Q: What does PBEsol give for the gallium aluminum phosphide GaAl₂P₃ (space group I4̄m2) (+1.6% [001] uniaxial strain) (remark: without LO-TO splitting)?
A: The maximum zone-center phonon frequency (no LO-TO splitting) is 449 cm^-1.

Task: estimate the SevenNet-0+D3(BJ) (machine-learned potential) result for rock-salt sodium chloride (+1.5% biaxial strain in (001), no Poisson relaxation) (remark: without LO-TO splitting).
Answer: maximum zone-center phonon frequency (no LO-TO splitting) 173 cm^-1
Measurements on NaCl (Fm-3m) find a highest zone-centre phonon of 164 cm⁻¹ (film, far-infrared transmission).

Task: estimate the PBEsol result for hexagonal close-packed magnesium (remark: without LO-TO splitting).
Answer: maximum zone-center phonon frequency (no LO-TO splitting) 260 cm^-1
In the lab, Mg (P63/mmc) shows a highest zone-centre phonon of 7.23 THz, or 241 cm⁻¹ (hcp, 290 K, Γ3+ mode, from force-constant fit to measured phonon data).

Task: estimate the LDA result for the rubidium lithium oxide RbLiO (space group P4/nmm) (remark: without LO-TO splitting).
Answer: maximum zone-center phonon frequency (no LO-TO splitting) 580 cm^-1

Q: What does PBEsol give for AuCu3-type YPt₃ ((001) plane strained biaxially by +2%) (remark: without LO-TO splitting)?
A: The maximum zone-center phonon frequency (no LO-TO splitting) is 200 cm^-1.

Task: estimate the r²SCAN result for ordered K₀.₅Na₀.₅B₅C (space group P4/nmm) (remark: without LO-TO splitting).
Answer: maximum zone-center phonon frequency (no LO-TO splitting) 1324 cm^-1

Task: estimate the r²SCAN result for the Ru-Ti compound Ru₂Ti₃ (space group I4/mmm) (remark: without LO-TO splitting).
Answer: maximum zone-center phonon frequency (no LO-TO splitting) 332 cm^-1

Task: estimate the PET-OMAD-S (machine-learned potential) result for Nb₂VCN₂ (space group I4mm) (remark: without LO-TO splitting).
Answer: maximum zone-center phonon frequency (no LO-TO splitting) 658 cm^-1

Q: What does r²SCAN+rVV10 give for ScSn3Cl9 (space group R-3) (remark: without LO-TO splitting)?
A: The maximum zone-center phonon frequency (no LO-TO splitting) is 314 cm^-1.

Task: estimate the r²SCAN result for the lutetium actinium aluminum oxide LuAc₂AlO₆ (space group Fm3̄m) (remark: without LO-TO splitting).
Answer: maximum zone-center phonon frequency (no LO-TO splitting) 776 cm^-1

Task: estimate the PBE+D3(BJ) result for TiAsCl (space group P3m1) ((0001) plane strained biaxially by +1%) (remark: without LO-TO splitting).
Answer: maximum zone-center phonon frequency (no LO-TO splitting) 317 cm^-1

Q: What does PBEsol give for cadmium metaarsenate (space group P3̄1m) (remark: without LO-TO splitting)?
A: The maximum zone-center phonon frequency (no LO-TO splitting) is 723 cm^-1.

Task: estimate the PET-OMAD-S (machine-learned potential) result for Ga₂AlP₂Sb (space group P3m1) (remark: without LO-TO splitting).
Answer: maximum zone-center phonon frequency (no LO-TO splitting) 415 cm^-1

Q: What does PBEsol+U give for Ba2FeO4 (space group Cmce) (remark: without LO-TO splitting)?
A: The maximum zone-center phonon frequency (no LO-TO splitting) is 559 cm^-1.

Q: What does r²SCAN give for potassium stannate (space group Cmc2₁) (remark: without LO-TO splitting)?
A: The maximum zone-center phonon frequency (no LO-TO splitting) is 690 cm^-1.

Task: estimate the PBE result for wurtzite beryllium sulfide (remark: without LO-TO splitting).
Answer: maximum zone-center phonon frequency (no LO-TO splitting) 598 cm^-1

Q: What does PBEsol+D3(BJ) give for half-Heusler LiAlSi ((110) plane strained biaxially by +1%) (remark: without LO-TO splitting)?
A: The maximum zone-center phonon frequency (no LO-TO splitting) is 387 cm^-1.

Task: estimate the PET-OMAD-S (machine-learned potential) result for L12 NbZn3 (space group Pm-3m) (remark: without LO-TO splitting).
Answer: maximum zone-center phonon frequency (no LO-TO splitting) 247 cm^-1

Q: What does PBE give for ordered Hg₀.₅Zn₀.₅S₀.₅Te₀.₅ (space group R3m) (at 4 gigapascals) (remark: without LO-TO splitting)?
A: The maximum zone-center phonon frequency (no LO-TO splitting) is 305 cm^-1.

Q: What does PBEsol give for rutile SnO2 (space group P42/mnm) (started as rutile) (remark: without LO-TO splitting)?
A: The maximum zone-center phonon frequency (no LO-TO splitting) is 733 cm^-1.
Experimentally, it has a highest zone-centre phonon of 782 cm⁻¹ (rutile, single crystal, B2g).

Q: What does PET-MAD-S 1.6 (machine-learned potential) give for α-titanium (space group P6₃/mmc) (remark: without LO-TO splitting)?
A: The maximum zone-center phonon frequency (no LO-TO splitting) is 191 cm^-1.

Task: estimate the PBEsol result for the Li-Rh-In compound LiRhIn₂ (space group Fm3̄m) (remark: without LO-TO splitting).
Answer: maximum zone-center phonon frequency (no LO-TO splitting) 341 cm^-1

Q: What does r²SCAN+rVV10 give for SrGeP₂S₆ (space group P2₁) (remark: without LO-TO splitting)?
A: The maximum zone-center phonon frequency (no LO-TO splitting) is 644 cm^-1.

Q: What does EAM (force field) give for β′-MgAg (at 15 gigapascals) (remark: without LO-TO splitting)?
A: The maximum zone-center phonon frequency (no LO-TO splitting) is 307 cm^-1.

Task: estimate the r²SCAN result for NaCaSbO₄ (space group Pmc2₁) (remark: without LO-TO splitting).
Answer: maximum zone-center phonon frequency (no LO-TO splitting) 719 cm^-1

Q: What does HSE06 give for CsClF₄ (space group I4/mcm) (remark: without LO-TO splitting)?
A: The maximum zone-center phonon frequency (no LO-TO splitting) is 536 cm^-1.

Task: estimate the r²SCAN+rVV10 result for As₂Te₂S (space group P2₁/c) (remark: without LO-TO splitting).
Answer: maximum zone-center phonon frequency (no LO-TO splitting) 362 cm^-1

Q: What does PET-OMat-S (machine-learned potential) give for the tungsten titanium nitride WTiN (space group Pmn2₁) (remark: without LO-TO splitting)?
A: The maximum zone-center phonon frequency (no LO-TO splitting) is 632 cm^-1.

Q: What does MACE-MPA-0 (machine-learned potential) give for the Al-Sn compound Al₂Sn (space group Fm3̄m) (remark: without LO-TO splitting)?
A: The maximum zone-center phonon frequency (no LO-TO splitting) is 166 cm^-1.

Q: What does PBEsol give for gallium (space group Cmce) (at 10 gigapascals) (remark: without LO-TO splitting)?
A: The maximum zone-center phonon frequency (no LO-TO splitting) is 287 cm^-1.
Experiment gives Ga (Cmce) at ambient pressure a highest zone-centre phonon of 246 cm⁻¹ (Raman scattering).

Q: What does MACE-MPA-0 (machine-learned potential) give for the lithium gold germanide LiAuGe (space group P6₃/mmc) (remark: without LO-TO splitting)?
A: The maximum zone-center phonon frequency (no LO-TO splitting) is 311 cm^-1.

Task: estimate the Stillinger-Weber (force field) result for zinc-blende ZnSe (space group F4̄3m) ((111) plane strained biaxially by -1%) (remark: without LO-TO splitting).
Answer: maximum zone-center phonon frequency (no LO-TO splitting) 342 cm^-1
In experiments on unstrained ZnSe (zinc blende, F-43m), the highest zone-centre phonon is 205 cm⁻¹ (powder, 300 K, Raman scattering).